At the r2SCAN level, La<sub>2</sub>Pd<sub>2</sub>Cu (Immm) shows a C<sub>11</sub> of 124 GPa, a C<sub>12</sub> of 74.2 GPa, a C<sub>13</sub> of 68.2 GPa, a C<sub>22</sub> of 107 GPa, a C<sub>23</sub> of 57.8 GPa and a C<sub>33</sub> of 117 GPa.

According to r2SCAN+rVV10, NaLiMnTe<sub>2</sub> (P3m1) has a hull distance of 0.0 meV atom⁻¹, a cohesive energy (E<sub>coh</sub>) of 3.18 eV atom⁻¹, a mass per unit volume of 4.24 g/cm³ and a DFT+SOC formation energy of -0.929 eV atom⁻¹.

Experiment gives MgO2 (Pa-3) an optical gap of 4.41 eV (nanostructure, UV-Vis absorption). According to AM05, MgO<sub>2</sub> (magnesium peroxide) (Pa-3) has a calculated band gap of 3.94 eV.

At the r2SCAN+rVV10 level, Rb<sub>3</sub>Ag<sub>2</sub>CdCl<sub>9</sub> (P-3m1) shows an ω<sub>p</sub> of 1.70 eV, an rms electron group velocity at E<sub>F</sub> of 3.62 ×10⁵ m/s, an interconnect figure of merit ρλ of 67.2 ×10⁻¹⁶ Ω m², a plasma frequency along the direction where it is lowest of 1.44 eV, a largest intraband plasma frequency of 1.81 eV and a resistivity × MFP along the best axis of 60.1 ×10⁻¹⁶ Ω m².

At the PBEsol+DMFT level, NiRhPdGa (F-43m) shows a maximum PM-phase persistent d-shell moment of 0.713 μ_B and a largest instantaneous d-electron local moment of 1.164 μ_B.

At the r2SCAN+rVV10 level, Cu<sub>3</sub>(TeO<sub>3</sub>)<sub>2</sub>I<sub>2</sub> (C2/m) shows a hull distance of 13 meV atom⁻¹, a cohesive energy (E<sub>coh</sub>) of 3.67 eV atom⁻¹, a mass per unit volume of 5.34 g/cm³ and a DFT+SOC formation energy of -0.782 eV atom⁻¹.

According to r2SCAN, La<sub>4</sub>O<sub>2</sub>Se<sub>3</sub> (C2/m) has a ρλ along the worst axis of 170 ×10⁻¹⁶ Ω m².

According to r2SCAN shifted to the HSE06 gap, Tl<sub>2</sub>MgNp<sub>3</sub>O<sub>12</sub> (C2/m) has a n (λ = 589 nm, E at 9° to a) of 2.08, a refractive index at 589 nm nearly normal to the ab plane of 2.20 and a refractive index along the b axis at 589 nm of 2.21.

At the r2SCAN+SOC level, Ta<sub>5</sub>NbRh<sub>2</sub> (P-4m2) shows a formation energy per atom of -0.36 eV atom⁻¹.

At the r2SCAN+rVV10 level, Ba<sub>3</sub>Sn<sub>2</sub>As<sub>4</sub> (P2<sub>1</sub>/c) shows a K/μ of 1.66, a longitudinal sound velocity of 3.67 km/s, a speed of sound (transverse waves) of 2.12 km/s, a Debye velocity of 2.36 km/s, a Debye temperature θ<sub>D</sub> of 219 K and a minimum phonon thermal conductivity of 0.43 W m⁻¹ K⁻¹.

At the r2SCAN level, ZrTiFe<sub>4</sub> (F-43m) shows a total magnetic moment per atom of 1.15 μB/atom.

According to HSE06, an Er-on-K antisite (Er<sub>K</sub>) in K<sub>3</sub>ErSi<sub>3</sub>O<sub>8</sub>(OH)<sub>2</sub> (Pnma) (site 4c at 0.13 0.25 0.08) (remark: further charges may be stable; 4f levels left out) has a (2+/+) thermodynamic transition level above the valence band edge of 5.35 eV, a (2+/+) thermodynamic transition level below the conduction band edge of 1.19 eV, a (+/0) thermodynamic transition level above the valence band edge of 6.22 eV and a (+/0) thermodynamic transition level below the conduction band edge of 0.31 eV.

According to r2SCAN+rVV10, P63/mmc CaIn2P2(0001) on F-43m GaP(111)B has an interface separation energy of 1.99 J/m², a shortest interatomic distance across the interface of 2.48 Å and an interface dipole of -1.04 eV.

According to r2SCAN+rVV10, the (001) face of Ag<sub>2</sub>In<sub>2</sub>SeS<sub>3</sub> (C2) has a surface energy per unit area of 0.52 J/m².

According to r2SCAN, Sc<sub>2</sub>Co<sub>2</sub>Sn (Immm) has an electronic DOS at the Fermi energy of 0.47 per eV per atom.

According to r2SCAN+D3(BJ)-ATM, MgAg<sub>2</sub>SnS<sub>4</sub> (P-42m) (-1% biaxial strain in the (001) plane) has a volume of 23.4 A^3/atom.